Simulation summary

gadolinium neptunium oxide Gd6NpO12 (space group R-3) by r2SCAN+U => electric field gradient Vzz at Gd -21.5 ×10²¹ V/m², η of the EFG at Gd 0.38, absolute value of the nuclear quadrupole coupling constant of gadolinium 659 MHz, maximum gadolinium nuclear quadrupole resonance (NQR) frequency 337 MHz
(10-10)-oriented ordered Mg0.5Zn0.5Se0.5S0.5 surface (space group P3m1) by r2SCAN+rVV10 => surface energy γ 0.62 J/m2
intermetallic Co3Cu2Al8 (space group Cmmm) by r2SCAN meta-GGA => hyperbolic spectral bandwidth Δ(ħω) 0.00 eV, mean interband ε″ (800–2500 nm) 36
CdBaSiSe4 (space group Ama2) by HSE06 with spin-orbit coupling where it matters, at 300 K => m*_DOS,h (HSE06) 1.07 m_e
barium neptunium americium oxide Ba2NpAmO6 (space group C2/m) by r2SCAN+U => NN Np–O separation 2.13 Å, NN Am–O separation 2.25 Å, NN Ba–O separation 2.67 Å
silver antimonate (AgSbO3) (space group Fd-3m), single point on the r2SCAN geometry by DD-RSH-CAM with spin-orbit coupling => calculated direct band gap 3.42 eV [measured: band gap 2.3 eV (powder, spectroscopic ellipsometry)]
HfCrP (space group Pnma), dilute Bi solute by r2SCAN meta-GGA (remark: it replaces P) => ΔH_sol at saturation 2.27 eV, volume difference relative to the pure host 17.4 Å³ per solute atom
thorium gold carbide Th3AuC (space group Cmcm) by r2SCAN meta-GGA => mass density 12.16 g/cm³, energy above the convex hull of competing phases -18 meV/atom, cohesion energy 6.28 eV per atom, DOS(EF) 0.74 per eV per atom
lead dioxide (PbO2) (space group C2/m), uniaxially strained by +2% along [010] by r2SCAN meta-GGA => density of states within about 0.2 eV of the Fermi energy 0.158 states/eV per atom, strain energy per atom 2.757 meV/atom, stress along the uniaxial loading direction (positive for tension) 2.911 GPa
K2Se2S (space group Cmc2_1) by r2SCAN+rVV10 shifted to the HSE06 gap => RI (long-wavelength limit) 2.18, ion-clamped dielectric constant 4.73, real refractive index (589 nm) 2.54, long-wavelength Δn 0.569, Δn(589 nm) 0.985, E_onset (direct absorption, α = 1/μm) 2.07 eV
Ag2AsPS4 (space group P1) by r2SCAN+rVV10 and r2SCAN (remark: signs depend on the cell's orientation) => e11 coefficient -0.29 C/m2, e12 coefficient -0.03 C/m2, e13 coefficient -0.08 C/m2, e14 coefficient 0.00 C/m2, e15 coefficient 0.02 C/m2, e16 coefficient 0.00 C/m2
lanthanum iridium germanide La4Ir2Ge (space group I-42d) by r2SCAN meta-GGA => absolute value of the nuclear quadrupole coupling constant of germanium 19.5 MHz, maximum germanium nuclear quadrupole resonance (NQR) frequency 3.24 MHz
lutetium oxide (Lu2O3) (space group R-3c), (0001)-oriented surface, 9.8 Å slab by r2SCAN+SOC => surface energy γ 1.77 J/m2
ordered AgInSe0.5S1.5 (space group C2), samarium replacing silver, at the allowed chemical potentials that minimize its formation energy by r2SCAN+rVV10 with HSE06 band edges (remark: further charges may be stable) => ΔEf(q = +2) with the Fermi energy at the VBM 0.49 eV, ΔEf(q = +1) with the Fermi energy at the VBM 1.76 eV, ΔEf(q = 0) with the Fermi energy at the VBM 3.08 eV
YPtSb(100)/HfGeO4(001) interface by r2SCAN+rVV10 with HSE06 band edges => valence band discontinuity ΔEv (positive if higher in YPtSb) 5.27 eV, conduction band discontinuity ΔEc (positive if higher in YPtSb) -0.33 eV
intermetallic Sc5Co4Pt (space group P4/mmm) by r2SCAN meta-GGA => NN Sc–Co separation 2.70 Å, NN Sc–Pt separation 2.81 Å
Rb2YScSe4 (space group P2/m), -1.2% uniaxial strain along [001] by r2SCAN meta-GGA => softest optical mode frequency at q = 0 (negative if unstable) 59.48 cm-1, average electronic part of the relative permittivity 5.313, direction-averaged n(0) 2.305
intermetallic Hf5Sn4 (space group P6_3/mcm) by r2SCAN meta-GGA => root mean square atomic displacement (Hf, ∥ c, 298 K) 0.072 Å, rms displacement of Hf perpendicular to c at 298 K 0.075 Å, root mean square atomic displacement (Sn, ∥ c, 298 K) 0.074 Å, rms displacement of Sn perpendicular to c at 298 K 0.072 Å
intermetallic BaAg2In3 (space group C2/m) by r2SCAN meta-GGA => In 5p orbital occupancy per atom 2.4, In 5p-band center vs. EF (occupied states) -2.55 eV
silicon tetrabromide (SiBr4) (space group I-42m), 1 GPa by HSE06+D3 => mean atomic volume 32.4 Å³ per atom [measured: SiBr4 (P21/c) at ambient pressure: volume 33.91 Å³/atom (147 K, diffraction)]
intermetallic LaY3Al2 (space group Pmc2_1) by r2SCAN meta-GGA => plasma frequency ωp 1.85 eV, rms band velocity at the Fermi level 2.10 ×10⁵ m/s, figure of merit ρ0λ 31.6 ×10⁻¹⁶ Ω m², minimum plasma energy ħω_p 1.69 eV, largest principal value of ωp 2.06 eV, ρ × λ (best axis) 28.1 ×10⁻¹⁶ Ω m²
thallium neptunium oxide TlNpO4 (space group C2/c) by HSE06 hybrid DFT => calculated direct band gap 3.07 eV, calculated band-gap energy (incl. SOC) 2.62 eV, calculated spin-orbit-corrected direct band-gap energy 2.72 eV
TiZn2Ga (space group P4/mmm) by HSE06 hybrid DFT => stiffness matrix element C13 65.13 GPa, stiffness matrix element C33 188.2 GPa, stiffness matrix element C44 83.03 GPa, Poisson's ratio (Voigt–Reuss–Hill average) 0.224, polycrystalline longitudinal sound velocity 5.536 km/s, isotropic aggregate VS 3.300 km/s
cubic antiperovskite Ca3GeO (space group Pm-3m) by AM05 => mean atomic volume 20.6 Å³ per atom [measured: volume 21.14 Å³/atom (diffraction)]
calcium tin oxide Ca6Sn2O (space group P-3m1), (10-10)-oriented surface, 11.9 Å slab by MACE-MPA-0 (machine-learned potential) => surface energy γ 0.68 J/m2
lead bromide (PbBr2) (space group P-3m1), (01-13)-oriented surface by r2SCAN+rVV10 => surface energy γ 0.18 J/m2
ML PtSe2 in contact with VS2 by r2SCAN+rVV10 => unrelaxed work of adhesion 0.307 J/m2, monolayer–substrate separation 3.24 Å, work function Φ of the contact 5.68 eV, vacuum level change (sheet-covered minus bare surface) -0.343 eV
stannite CdAg2GeSe4 by HSE06 + spin-orbit coupling => undoped a-axis Seebeck coefficient at 600 K -513 μV K⁻¹, undoped a-axis Seebeck coefficient at 900 K -334 μV K⁻¹, intrinsic Seebeck coefficient along the c axis at 600 K -516 μV K⁻¹, intrinsic Seebeck coefficient along the c axis at 900 K -353 μV K⁻¹
(10-13)-oriented GeAs4Te7 surface (space group P-3m1) by r2SCAN+D4 => surface energy γ 0.32 J/m2
BaRhGe (space group P4/nmm) by r2SCAN+rVV10 => Ba 5d partial density of states at the Fermi level per eV per Ba atom 0.64, Rh 4d partial density of states at the Fermi level per eV per Rh atom 0.25, Ge 4s partial density of states at the Fermi level per eV per Ge atom 0.023, Ge 4p partial density of states at the Fermi level per eV per Ge atom 0.20
intermetallic FePd2Pt5 (space group I4/mmm) by r2SCAN meta-GGA => interband ε2 at 0.5 eV 123, interband ε2 at 0.75 eV 103, interband ε2 at 1 eV 82, interband ε2 at 1.25 eV 58, interband ε2 at 1.5 eV 43, interband ε2 at 2 eV 27
Sc3CO2 (space group C2/m) by r2SCAN meta-GGA => ΔEf -2.56 eV per atom